cubic ZrN(100)/tetragonal BaO2(001)
functional: r2SCAN+rVV10 with HSE06 band edges
remark: this method failed a lab check: a barrier's change between two metals on one substrate
Schottky barrier Φ_n: 1.71 eV
Schottky barrier Φ_p: 2.15 eV

zirconium nitride fluoride (ZrNF) [P21/c], (100) slab, F-terminated, with Zr beneath, from the bulk band edges
functional: hybrid DFT (HSE06)
surface IP: 8.6 eV

KCaP3O9 [P-6c2]
functional: r2SCAN shifted to the HSE06 gap
direct absorption edge (α = 1 μm⁻¹): 8.37 eV
theoretical energy difference ΔE (absorption onset minus band gap): 1.33 eV
direct absorption edge (α = 10 μm⁻¹): 9.03 eV
direct optical absorption coefficient α at λ = 589 nm: 0.00 per μm
limiting efficiency of a 0.5-micrometre-thick solar cell based on the direct absorption spectrum: 0.0 %

NaAcPb2Se4 [I-4m2]
functional: SevenNet-l3i5 (machine-learned potential)
incompressibility: 39 GPa

PbCu2O2 [C2/c], temperature: 600, bands: hse06, carriers: holes, doping: 19
functional: strained cells' stresses (r2SCAN+U)
P-wave modulus M as provided to AMSET: 83 GPa

Ti4PbSb [P-6m2]
functional: DFT (r2SCAN)
electronic density of states near the Fermi level (within about 0.2 eV): 1.099 states/eV per atom

Sc2Ta4Al3C3 [C2/c]
functional: DFT (r2SCAN)
formation energy: -0.7 eV per atom

CaCr2F12 [P-1]
functional: r2SCAN+U+rVV10
V_zz(Ca): -1.55 ×10²¹ V/m²
Ca-site field-gradient asymmetry parameter: 0.95
magnitude of the Ca quadrupole coupling constant: 1.53 MHz
highest ν_NQR(Ca): 0.297 MHz
V_zz(Cr): 10.2 ×10²¹ V/m²
Cr-site field-gradient asymmetry parameter: 0.64

NdTb3S6 [P21/m]
functional: DFT (r2SCAN)
formation energy: -2.4 eV per atom

Ta3S2 [I4/mmm]
functional: r2SCAN+rVV10
volume-specific absorption cross-section σ_abs/V of a small sphere in H₂O (400–700 nm): 19 μm²/μm³
volume-specific absorption cross-section σ_abs/V of a small sphere in H₂O (700–1350 nm): 4.8 μm²/μm³

silicon monotelluride (SiTe) [Cmc21]
functional: TASK
theoretical E_g^dir − E_g (TASK): 0.14 eV

amorphous Al54Ti46 oxide
functional: r2SCAN with HSE06's shift
remark: a learned potential made the glass
theoretical Tauc gap energy E_T: 4.228 eV
refractive index n at λ = 633 nm: 2.043

lithium hexafluorotantalate (LiTaF6) [R-3]
functional: DFT (r2SCAN)
ratio of bulk to shear moduli (K/G): 0.66
longitudinal sound velocity: 2.84 km s⁻¹
shear wave velocity: 2.01 km s⁻¹
v_m: 2.18 km s⁻¹
Debye characteristic temperature: 274 K
κ_L,min: 0.68 W/(m K)

ZnAlInTiO6 [R3]
functional: r2SCAN+D3(BJ)
static dielectric constant κ: 19

LiPd2Au9 [P-3m1]
functional: DFT (PBEsol)
min. optical phonon freq. at Γ (imag. as negative): 51.46 cm-1

LiBaScSe3 [Cmcm]
functional: r2SCAN shifted to the HSE06 gap
refractive index n along [100] at λ = 589 nm: 2.82
refractive index at 589 nm for light polarized along b: 2.64
n_c(589 nm): 2.74

a-Ta0.9La0.1O1.46N0.63/GaN gate stack
functional: r2SCAN with hybrid band edges
remark: a learned potential made the glass
valence band offset (barrier for holes from GaN into Ta0.9La0.1O1.46N0.63): 0.161 eV

URhAl [P-62m], uniaxially strained by +1.5% along [0001]
functional: PET-OMat-S (machine-learned potential)
cell volume per atom: 19 Å3/atom
observed: unstrained URhAl (P-62m): volume 18.79 Å³/atom (diffraction)

ordered InAs0.5P0.5 [P-4m2], V_As
functional: r2SCAN+rVV10 with HSE06 band edges
remark: further charges may be stable
(+1/-1) transition level above the valence band: 0.62 eV
(+1/-1) transition level below the conduction band: 0.26 eV

ZnMnInS4 [Imma]
functional: DFT (r2SCAN)
theoretical band gap in the semiconducting spin channel: 1.69 eV

SrCa5Te6 [C2/m]
functional: hybrid DFT (HSE06)
optical dielectric constant: 5.72
refractive index (RI): 2.39
optical anisotropy Δn: 0.001
reflectance R (hν < E_g): 0.168
electronic polarizability: 57.5 Å³ per formula unit

Ti2Fe(001) surface [I4/mmm], 9.4 Å thin film
functional: r2SCAN+SOC
remark: doubtful
net magnetization: 0.0 μB/atom

ZrNb2N [P4/nmm]
functional: hybrid DFT (HSE06)
min. optical phonon freq. at Γ (imag. as negative): 85.52 cm-1

scandium (Sc) [R-3m]
functional: DFT (r2SCAN)
logarithmic volume derivative of the magnetic moment: 0.04
K: 55.8 GPa
observed: Sc (P63/mmc): bulk modulus 54.6 GPa (298 K)